Simulation summary

## calcite (CaCO3)
r²SCAN results
vibrational free energy (50 K): 101 meV/atom
vibrational free energy (100 K): 99 meV/atom
vibrational free energy (200 K): 90 meV/atom
vibrational free energy (298 K): 74 meV/atom
vibrational free energy (600 K): -4 meV/atom
vibrational free energy (1000 K): -157 meV/atom

## spinel Ni2GeO4(100) surface
r²SCAN results
remark: with the H2O split
adsorption energy of H2O on a metal or metalloid ion: -1.83 eV

## cubic Cu6SnWSe8 (F-43m), tin vacancy
r2SCAN with HSE06 band edges results
emission width at 300 K (hole capture at charge +1): 0.22 eV

## monoclinic Sc6Ru5Fe (C2/m), substitutional osmium on the ruthenium site (site 1 of 3), 1 in 10
r²SCAN results
mean distance from the doped site to its 8 nearest neighbours: 2.767 Å
change in volume per atom: 0.097 %

## monoclinic BaSrNi (P2_1/m)
r2SCAN+rVV10 results
log moment slope with log volume: -0.93
hydrostatic bulk modulus: 13.0 GPa

## Ga2O3 (Pbcn)
HSE results
electronic permittivity: 4.02
refractive index: 2.01
birefringence: 0.011
reflectance below the gap: 0.112
electronic polarisability: 5.62 Å³ per formula unit
observed: Ga2O3 (C2/m): electronic permittivity 3.7 (from n squared), refractive index 1.92 (at 589 nm)

## tetragonal Pt2AgGa (P4/mmm)
r²SCAN results
volume: 15.4 Å³/atom

## orthorhombic Hg2TeO5 (Pna2_1)
r²SCAN results
volume: 13.7 Å³/atom
observed: volume 13.42 Å³/atom (diffraction)

## monoclinic FrAlSe2 (C2/c)
r2SCAN+rVV10 results
volume: 34.5 Å³/atom

## stannite-type CuZn2InSe4
r2SCANh results
formation energy: -0.76 eV/atom

## triclinic CsC2N7O6 (P-1)
r²SCAN results
field gradient Vzz (Cs): -3.70 ×10²¹ V/m²
field gradient's asymmetry (Cs): 0.90
quadrupole coupling size (Cs): 0.307 MHz
highest NQR line (Cs): 0.060 MHz

## tetragonal SrAg2SiSe4 (I-42m)
r2SCAN+rVV10 results
volume: 24.6 Å³/atom

## tetragonal VCrNi14 (P4/mmm)
r²SCAN results
formation energy: -0.03 eV/atom

## chalcopyrite CuAlTe2, tellurium vacancy
r2SCAN+rVV10 with HSE06 band edges results
remark: further charges may be stable
zero phonon line (electron capture at charge 0): 1.20 eV
relaxation energy (electron capture at charge 0): 0.88 eV

## tetragonal Ca2NiO4 (I4/mmm)
HSE results
theoretical gap of one spin: 2.10 eV

## P4/nmm BiOCl(001) on an Im-3m Ta(110) substrate
r2SCAN+rVV10 results
remark: this method missed its lab check
static permittivity of the film's bulk crystal along the normal: 11.8
electronic permittivity of the film's bulk crystal along the normal: 4.77

## monoclinic MnCO3 (P2/c), at 600 K
r2SCAN+U results
frequency below which heat is carried (50%): 72 cm-1
frequency below which heat is carried (90%): 255 cm-1

## monoclinic RbCu2AuS2 (C2/m)
r2SCAN+rVV10 results
mean Bader basin volume (Rb): 27.2 Å³
mean Bader basin volume (Cu): 17.5 Å³
mean Bader basin volume (Au): 29.6 Å³
mean Bader basin volume (S): 27.5 Å³

## monoclinic Ba2Al3Si2 (C2/m)
r²SCAN results
shear modulus: 30.2 GPa
Young's modulus: 74.6 GPa
Poisson ratio: 0.24
density: 3.66 g/cm³
hydrostatic bulk modulus: 46.0 GPa
universal anisotropy index: 1.0

## orthorhombic Cu3TaTe4 (Fmm2)
HSE results
theoretical band gap: 1.63 eV

## tetragonal ScMgRh4Ga2 (P4/mmm)
r²SCAN results
unscreened plasma energy of free electrons: 4.05 eV
lowest plasmon: 15.57 eV
sunlight absorbed by an opaque piece: 47 %
daylight through a 10 nm film: 25 %
width of hyperbolic range: 0.00 eV
mean interband ε2 from 800 to 2500 nm: 28

## P6_422 TaSi2(10-10) on a F-43m InSb(110) substrate
r2SCAN+rVV10 results
shortest distance across: 2.77 Å
interface dipole: -0.46 eV

## tetragonal Ca3Fe2O5Br2 (I4/mmm), -4.5% biaxial strain in the (001) plane
OFR2 results
magnetic moment: 0.58 μB/atom

## hexagonal Mn3SbTe3 (P6_3/m)
r2SCAN+rVV10 results
nearest neighbours (Mn–Te): 2.70 Å
nearest neighbours (Mn–Sb): 2.90 Å